With r²SCAN, we obtain for hexagonal Zr2Mo3Ir [No. 194] an unscreened free-electron (Drude) plasma energy of 4.15 eV, a lowest volume plasmon energy E_p of 20.59 eV, a Q_LSP (−ε′/ε″) at 633 nm of 0.01, a solar absorptance of an opaque sample of 37 %, a visible light transmittance of a 10 nm film of 15 % and a bandwidth of hyperbolic dispersion of 0.00 eV.

Calculations on Ba2PtAuN [P4/mmm] with HSE yield a theoretical E_g of 0.00 eV.

With anisotropic Eliashberg theory in PBEsol, we obtain for tetragonal HfTaNb2C2N2 [No. 139] a T_c obtained by solving the anisotropic Eliashberg equations of 16.9 K.

With r²SCAN, we obtain for tetragonal SmFe2Ge2 [No. 139] a g(E_F) of 0.36 per eV per atom.

Calculations on trigonal Ca2MgO3 [No. 164] with r²SCAN yield a first-neighbor distance r(Mg–O) of 2.22 Å and a first-neighbor distance r(Ca–O) of 2.35 Å.

With r2SCAN+U+rVV10, we obtain for NaCo2(SO3)2(OH)·H2O [P-1] (remark: One compound that might be among its lowest competing phases, Co9S8 (structure by analogy, space group C222, with 34 atoms in its primitive cell), went uncalculated, so the energy above the hull may be too low) an E above hull of 78 meV atom⁻¹.

Calculations on a neutral barium monovacancy (V_Ba) in tetragonal Ba2Nb5O9 [No. 123] (barium chemical potential at its upper limit) with r²SCAN yield an unrelaxed formation energy E_f of 4.38 eV and a ΔM_net of 0.0 μB.

With r²SCAN, we obtain for LaRhZnIn3 [Pmma] a resistivity–mean free path product along the worst axis of 28.6 ×10⁻¹⁶ Ω m².

Calculations on hole transport in monoclinic C14H8Li2O4 [No. 14] with HSE06 + spin-orbit coupling (remark: The holes are so heavy that they may hop rather than move in bands, which the calculation assumes) yield a S at carrier concentration 1e+18 cm⁻³ and T = 300 K of 702 μV K⁻¹, a S at carrier concentration 1e+19 cm⁻³ and T = 300 K of 504 μV K⁻¹, a S at carrier concentration 1e+20 cm⁻³ and T = 300 K of 306 μV K⁻¹ and a S at carrier concentration 1e+21 cm⁻³ and T = 300 K of 115 μV K⁻¹.

Calculations on CaBe2Ge2-type LaPt2Ge2 with r²SCAN yield a resistivity–mean free path product along the worst axis of 56.9 ×10⁻¹⁶ Ω m².

As measured, GaP (F-43m) has a volume of 20.24 Å³/atom (diffraction). Calculations on 2H-GaP with r²SCAN yield a volume of 20.2 Å³/atom.

With r²SCAN, we obtain for monoclinic K3Am(PO4)2 [No. 11] an absolute local spin moment on Am including SOC of 5.27 μB and a total spin magnetic moment with spin-orbit coupling of 5.83 μB per formula unit.